Simulation summary

crystal & symmetry & case & functional & remark & valence band maximum below the vacuum level [eV] & observed \\
\hline
beryllium oxide(100) & Pbam, #55 & - & r2SCAN+rVV10 & - & 7.41 & - \\
rock-salt rubidium bromide(110) & Fm$\bar{3}$m, #225 & t$_{film}$ = 14.9 Å & PBE0@PBE & - & 6.74 & - \\
InAlPSb(11$\bar{2}$0) & P3m1, #156 & t$_{film}$ = 4.3 Å & PBEsol & - & 5.37 & - \\
scandium phosphate(110) & Cmcm, #63 & - & r2SCAN & - & 6.13 & - \\
Cs2ThB6O12 & R-3 & (0001) surface & r2SCAN+rVV10 & - & 6.09 & - \\
KN3 & R-3m & (01-12) surface & r2SCAN+rVV10 & - & 5.08 & - \\
Bi$_2$InSbTe$_3$Se$_3$ & - & neutral Se on the Te site (next to 1 Bi and 2 In) in a sheet, calculated in a cell of 20 atoms & PBE+D3 & doubtful & 5.39 & - \\
NaSnN(11$\bar{2}$0) & P6$_3$mc, #186 & t$_{film}$ = 5.0 Å & PBEsol & - & 3.73 & - \\
chalcopyrite silver thiogallate(110) & - & t$_{film}$ = 10.2 Å & PBE & - & 5.95 & - \\
Hf$_2$TeSe$_3$ & P$\bar{3}$m1, #164 & 2D form, number of layers: 2 & r2SCAN+rVV10 & - & 5.29 & - \\
LiCuBr$_2$ & - & 2D form, -1% in-plane uniaxial strain perpendicular to the shortest lattice vector & LDA & doubtful: the reference from which the result counts may be unsound & 5.68 & - \\
Cu2WP2Cl2 & - & sheet & r2SCAN+rVV10 & doubtful & 4.64 & - \\
Bi$_2$Sb$_2$SeTe$_4$S & - & 2D form & LDA & doubtful & 5.77 & - \\
BaNCSCl(010) & P2$_1$/m, #11 & t$_{film}$ = 6.9 Å & PBE0@PBE & - & 6.48 & - \\
MoSSe & P3m1, #156 & 2D form, number of layers: 2 & SCAN & - & 6.02 & - \\
zinc-blende cadmium telluride(110) & - & t$_{film}$ = 4.6 Å & PBEsol & - & 5.36 & surface ionisation energy = 5.8 eV ((110) face) \\
HfPtS2Se2 & Pm & sheet, 1 layer & PBE0@PBE & doubtful & 6.23 & - \\
diamond cubic silicon(111) & Fd$\bar{3}$m, #227 & 12.6 Å slab, dangling bonds saturated with H & r2SCAN & - & 4.91 & - \\
Sb$_3$GaSe$_4$Te$_2$ & - & 2D form, in-plane strain: +0.5%, biaxial & PBEsol & doubtful: the k-points may have missed a band edge, or a crossing of bands & 5.09 & - \\
Cd$_2$AsI(11$\bar{2}$0) & R3m, #160 & t$_{film}$ = 6.7 Å & PBE & - & 5.19 & - \\
Hf$_3$Zr$_2$S$_9$Se & Cm, #8 & 2D form, layer number N = 1 & PBE0@PBE & - & 7.11 & - \\
hafnium titanate(100) & I$\bar{4}$m2, #119 & t$_{film}$ = 5.8 Å & LDA & - & 6.79 & - \\
TiGe$_2$O$_6$(001) & C2, #5 & t$_{film}$ = 17.6 Å & PBE & - & 8.13 & - \\
Cs$_2$FI(100) & P4/mbm, #127 & t$_{film}$ = 13.1 Å & vdW-DF-C09 & - & 3.27 & - \\
CaCl2 & R-3m & sheet, 2 layers & LDA & - & 8.01 & - \\
Li$_4$PCl(11$\bar{2}$0) & R$\bar{3}$m, #166 & t$_{film}$ = 10.5 Å & PBE0@PBE & - & 4.89 & - \\
Bi2SSeTe & - & ultrathin sheet & PBE & doubtful & 6.30 & - \\
GaAlP$_2$(11$\bar{2}$0) & P3m1, #156 & t$_{film}$ = 7.8 Å & PBE & - & 5.70 & - \\
Li2TaNbO6 & Amm2 & (010) surface, 6.6 Å film & PBEsol & - & 7.84 & - \\
In$_5$As$_2$Sb$_3$(11$\bar{2}$0) & R3m, #160 & t$_{film}$ = 4.5 Å & HSE06 & - & 5.30 & - \\
rock-salt sodium bromide(001) & - & t$_{film}$ = 11.8 Å & HSE06@PBE & - & 7.22 & - \\
In$_6$Se$_5$S & - & 2D form & PBE0@PBE & doubtful & 6.88 & - \\